First-principles data

- RbKPb2O3 (R32): a learned potential, harmonic, at constant volume, on a structure that the potential relaxed and DFT didn't harmonic heat capacity at 298 K by a learned potential 157.5 J/(mol K)
- CaAl2Si2-type As2BaMg2: PET-OMAD-S (machine-learned potential) lowest ω_opt(Γ) (< 0 if imaginary) 91.11 cm⁻¹, mean linear thermal expansivity at 300 K 13.42 ppm/K, linear thermal expansivity normal to the c-axis at 300 K 14.31 ppm/K, linear thermal expansivity along c at 300 K 11.64 ppm/K, Grüneisen parameter at 300 K 1.266, CP(T = 300 K) 119.70 J/(mol K)
- B1 scandium monosulfide (ScS), at 2.5 GPa: GGA-PBEsol mean linear thermal expansivity at 300 K 10.86 ppm/K, Grüneisen parameter at 300 K 1.766, CP(T = 300 K) 45.76 J/(mol K), S_298.15 51.16 J/(mol K)
- orthorhombic Ag2Al (Pnma): PBEsol, quasi-harmonic to first order, at constant pressure, with the electrons' part, if any isobaric heat capacity Cp at 300 K (PBEsol) 75.0 J/(mol K); vs measured: Ag2Al (P63/mmc): heat capacity 75.3 J/(mol K) (298 K)
- niningerite (magnesium sulfide) (MgS), at 15 GPa: PET-OMAD-S (machine-learned potential) mean linear thermal expansivity at 300 K 4.606 ppm/K, Grüneisen parameter at 300 K 0.903, CP(T = 300 K) 42.54 J/(mol K), S_298.15 41.10 J/(mol K); vs measured: MgS (Fm-3m) at ambient pressure: heat capacity 45.58 J/(mol K) (298 K), standard entropy 50.33 J/(mol K) (298.15 K); MgS (cubic, Fm-3m) at ambient pressure: linear thermal expansion coefficient 14.6 10⁻⁶/K
- Cd2HgS3 (P3m1): GGA-PBEsol lowest ω_opt(Γ) (< 0 if imaginary) 28.31 cm⁻¹, mean linear thermal expansivity at 300 K 2.849 ppm/K, Grüneisen parameter at 300 K 0.339, CP(T = 300 K) 139.62 J/(mol K), S_298.15 232.98 J/(mol K)
- rocksalt titanium nitride (TiN): GGA-PBEsol mean linear thermal expansivity at 300 K 6.527 ppm/K, Grüneisen parameter at 300 K 1.784, CP(T = 300 K) 37.28 J/(mol K), S_298.15 29.40 J/(mol K); vs measured: linear thermal expansion coefficient 9.35 10⁻⁶/K (cubic), heat capacity 8.86 cal/(mol K) (298.15 K, low-temperature calorimetry), standard entropy 7.24 cal/(mol K) (298 K, nonstoichiometric compound)
- Ga4AlGeSb4 (I-4): PBEsol, quasi-harmonic to first order, at constant pressure, with the electrons' part, if any isobaric heat capacity Cp at 300 K (PBEsol) 239 J/(mol K)
- SrS3 (P-421m): r2SCAN, quasi-harmonic to first order, at constant pressure Cp(300 K) from r2SCAN 94.0 J/(mol K)
- orthorhombic GaPrSb2 (C2221): PBEsol, quasi-harmonic to first order, at constant pressure, with the electrons' part, if any isobaric heat capacity Cp at 300 K (PBEsol) 99.6 J/(mol K)
- orthorhombic BaNbO6Ta (Pmc21): r2SCAN, quasi-harmonic to first order, at constant pressure, with the electrons' part, if any Cp(300 K) from r2SCAN 175.5 J/(mol K)
- cubic strontium molybdate(IV), double counting: following, kelvin: 600: PBEsol+DMFT at 600 K, paramagnetic energy gap from paramagnetic DMFT 0.0 eV, mass enhancement m*/m from DFT+DMFT 1.6, Sommerfeld coefficient γ per formula unit from DMFT 7.9 mJ/(mol K²), largest long-time local moment (z component, paramagnetic DMFT) 0.5 μB, largest DMFT instantaneous on-site magnetic moment (z component) 1.78 μB; vs measured: SrMoO3 (Imma): Sommerfeld coefficient 7.9 mJ/(mol K²) (roughly, from the heat capacity, on single crystals)
- MgCN2 (C2/m): GGA-PBEsol mean linear thermal expansivity at 300 K 10.82 ppm/K, Grüneisen parameter at 300 K 1.226, CP(T = 300 K) 65.60 J/(mol K), S_298.15 56.52 J/(mol K)
- monoclinic sodium metaborate (NaBO2) (P21/c): a learned potential, harmonic, at constant volume, on a structure that the potential relaxed and DFT didn't harmonic heat capacity at 298 K by a learned potential 63.6 J/(mol K); vs measured: NaBO2 (R-3c): heat capacity 65.9 J/(mol K) (298.15 K)
- zinc-blende CdSe (F-43m): GGA-PBEsol mean linear thermal expansivity at 300 K 3.691 ppm/K, Grüneisen parameter at 300 K 0.411, CP(T = 300 K) 48.18 J/(mol K), S_298.15 86.04 J/(mol K); vs measured: CdSe (P63mc): linear thermal expansion coefficient 3.8 10⁻⁶/K (300 K), standard entropy 80.3 J/(mol K) (298 K); CdSe (wurtzite, P63mc): heat capacity 48.8 J/(mol K) (298 K)
- orthorhombic Ga3Ni5 (Cmmm): a learned potential, quasi-harmonic to first order, at constant pressure, on a structure that the potential relaxed and DFT didn't molar heat capacity Cp at 300 K using a machine-learning force field 191.2 J/(mol K)
- defect chalcopyrite cadmium thiogallate (CdGa2S4) (I-4), at 1.5 GPa: PET-OMAD-S (machine-learned potential) lowest ω_opt(Γ) (< 0 if imaginary) 82.27 cm⁻¹, mean linear thermal expansivity at 300 K 7.693 ppm/K, Grüneisen parameter at 300 K 0.608, CP(T = 300 K) 157.36 J/(mol K), S_298.15 212.17 J/(mol K); vs measured: CdGa2S4 (I-4) at ambient pressure: heat capacity 162 J/(mol K) (300 K), standard entropy 226.1 J/(mol K) (298 K, heat capacity integration)
- Heusler AlNbRu2, at 12 GPa: GGA-PBEsol lowest ω_opt(Γ) (< 0 if imaginary) 225.9 cm⁻¹, mean linear thermal expansivity at 300 K 4.842 ppm/K, Grüneisen parameter at 300 K 1.632, CP(T = 300 K) 89.64 J/(mol K), S_298.15 96.56 J/(mol K)
- rocksalt ytterbium monoselenide (YbSe): PBEsol, quasi-harmonic to first order, at constant pressure, with the electrons' part, if any isobaric heat capacity Cp at 300 K (PBEsol) 50.4 J/(mol K)
- delafossite copper indium oxide (CuInO2) (R-3m), at 6 GPa: GGA-PBEsol lowest ω_opt(Γ) (< 0 if imaginary) 123.3 cm⁻¹, mean linear thermal expansivity at 300 K 2.162 ppm/K, Grüneisen parameter at 300 K 0.390, CP(T = 300 K) 79.04 J/(mol K), S_298.15 95.08 J/(mol K)
- cubic BiNi4Pb3Zr4 (P-43m): r2SCAN, quasi-harmonic to first order, at constant pressure, with the electrons' part, if any Cp(300 K) from r2SCAN 292 J/(mol K)
- CaCu5-type Cu5La: PBEsol with the coupling to phonons Sommerfeld constant γ 12.41 mJ/(mol K²); vs measured: Sommerfeld coefficient 14.4 mJ/(mol K²) (Haucke compound, polycrystal, low-temperature calorimetry)
- indium antimonide-I (InSb): GGA-PBEsol mean linear thermal expansivity at 300 K 5.292 ppm/K, Grüneisen parameter at 300 K 0.584, CP(T = 300 K) 48.50 J/(mol K), S_298.15 88.82 J/(mol K); vs measured: linear thermal expansion coefficient 4.9 10⁻⁶/K (293 to 333 K), Grüneisen parameter 0.5 (298 K), heat capacity 49.6 J/(mol K) (300 K, listed as cv), standard entropy 86.2 J/(mol K) (298.15 K, evaluated compilation)
- B1 lithium fluoride (LiF): r2SCAN+rVV10, quasi-harmonic to first order, at constant pressure, with the electrons' part, if any Cp(300 K) from r2SCAN 42.2 J/(mol K); vs measured: heat capacity 41.6 J/(mol K) (298 K)